DFT results

compound	symmetry	case	observed	method	remark	result
ZrCaP	P4/nmm	-	-	r²SCAN	-	volume 22.1 Å³/atom
Ga2TeSe2	Cc	-	-	r2SCAN+rVV10	-	m_e* 0.20 mₑ
InCuY2S4	Cmcm	n-type carriers	-	HSE06 with spin–orbit coupling	-	peak relaxation-time-normalized power factor at 300 K 8.1 ×10¹⁰ W/(m K² s); peak relaxation-time-normalized power factor at 600 K 19 ×10¹⁰ W/(m K² s); peak relaxation-time-normalized power factor at 900 K 28 ×10¹⁰ W/(m K² s)
V2FeC2	I4/mmm	-	-	r²SCAN	-	volume 9.9 Å³/atom
Ca2LiSiN3	P2_1/c	n-type carriers	-	HSE06 with spin–orbit coupling	-	absolute Seebeck coefficient S(T = 600 K) at doping level N = 1e+18 cm⁻³ -620 μV/K; absolute Seebeck coefficient S(T = 600 K) at doping level N = 1e+19 cm⁻³ -424 μV/K; absolute Seebeck coefficient S(T = 600 K) at doping level N = 1e+20 cm⁻³ -247 μV/K; absolute Seebeck coefficient S(T = 600 K) at doping level N = 1e+21 cm⁻³ -102 μV/K
Pna21 BeSiN2(100) on C2/m Ga2O3(100)	-	-	-	r2SCAN+rVV10 with HSE06 band edges	-	valence-band edge of BeSiN2 above that of Ga2O3 1.32 eV; conduction-band edge of BeSiN2 above that of Ga2O3 3.66 eV
BiSrO2Br	Cmcm	F_O	-	r2SCAN with HSE06 band edges	further charges may be stable	(0/+1) level relative to the valence band maximum 3.03 eV; (0/+1) level's depth below the conduction band minimum 1.23 eV
Ti2ON2 (1 -3 1) surface	P1	-	-	r²SCAN	-	γ_surf 1.24 J m-2
NiBa4	Fdd2	-	-	r2SCAN+rVV10	-	density of electronic states g(E) within roughly 0.4 eV on either side of the Fermi level 0.935 states/eV per atom
beta-Sr2SiO4	P2_1/c	Li_Sr, 4e site (0.31, 0.16, 0.08)	-	DD-RSH-CAM	further charges may be stable	spectral width of the emission at T = 300 K (e⁻ capture, initial q = 0) 0.86 eV
TbHo3S6	P21/m	N on S's site, site 2e at 0.4 0.25 0.56	-	r2SCAN with HSE06 band edges	further charges may be stable	number of singly occupied orbitals in the 0 charge state 1; number of singly occupied orbitals in the -1 charge state 0.00
MnRh	Pm-3m	-	-	r²SCAN	-	absorptive part of the interband relative permittivity at 3 eV 17; absorptive part of the interband relative permittivity at 5 eV 8.3
V3SCl7	Cm	-	-	r2SCAN+U+rVV10 shifted to the HSE06 gap	-	index of refraction at 589 nm for light polarized 29° from the c-axis 2.06; 589 nm refractive index along an indicatrix axis inclined at 30° to a 2.22; n_b(589 nm) 2.39
Ga2MgSiN4	I-42m	Al_Si	-	HSE06	-	(−1/0) level relative to the valence band maximum 0.63 eV; (−1/0) level's depth below the conduction band minimum 3.56 eV
Na2KBO3	Pmmn	N_O, crystallographic site 4f, (x, y, z) = (0.54, 0.25, 0.66)	-	r2SCAN with HSE06 band edges	-	full width at half maximum of the emission band at 300 K for hole capture at charge -1 0.74 eV
Al2PbO4	P2_1/m	constrained to the CaAl2O4 lattice	-	HSEsol	-	calculated smallest direct gap 4.219 eV
CrB-type NiB	-	-	formation enthalpy -46 kJ/mol (quoted from thermochemical reference data)	TM	-	formation energy -0.32 eV atom⁻¹
junction between Al0.0625Ga0.9375As0.3125P0.6875 and AlGaP (Al fraction 0.625) on a (110) GaP substrate	-	-	-	HSE06 with spin–orbit coupling	-	conduction-band edge of Al0.625Ga0.375P above that of Al0.0625Ga0.9375As0.3125P0.6875 -0.279 eV; valence-band edge of Al0.0625Ga0.9375As0.3125P0.6875 above that of Al0.625Ga0.375P 0.606 eV; calculated energy gap of Al0.0625Ga0.9375As0.3125P0.6875 1.872 eV; calculated energy gap of Al0.625Ga0.375P 2.199 eV
PtIr2Mn	P4/mmm	-	-	r²SCAN	-	volume-normalized absorption cross section of a small nanosphere in water (400–700 nm) 9.6 μm²/μm³; volume-normalized absorption cross section of a small nanosphere in water (700–1350 nm) 2.8 μm²/μm³
Al2NiS4	P4_122	-	-	HSE06	-	calculated band gap 2.68 eV
GaAlRu2	P4/mmm	-	-	PET-OMat-S (machine-learned potential)	-	B_0 197 GPa
InCo2La6	Immm	-	-	r²SCAN	-	formation energy -0.17 eV atom⁻¹
BeHg3Se4	I-42m	-	-	HSE06	-	HSE06 hole complexity factor 0.7; m_h* in the lightest direction (HSE06) 0.58 mₑ; HSE06 hole effective mass along the heaviest direction 0.71 mₑ; minimum vertical separation between the two highest valence bands near the VBM (HSE06) 0.07 eV; assured hole Fermi surface complexity factor (HSE06) 0.7; assured HSE06 hole DOS effective mass 0.46 mₑ
MoTa	Pm-3m	-	-	r²SCAN	-	real dielectric function ε_1(633 nm) -2.7; optical dielectric constant (imaginary part, 633 nm) 16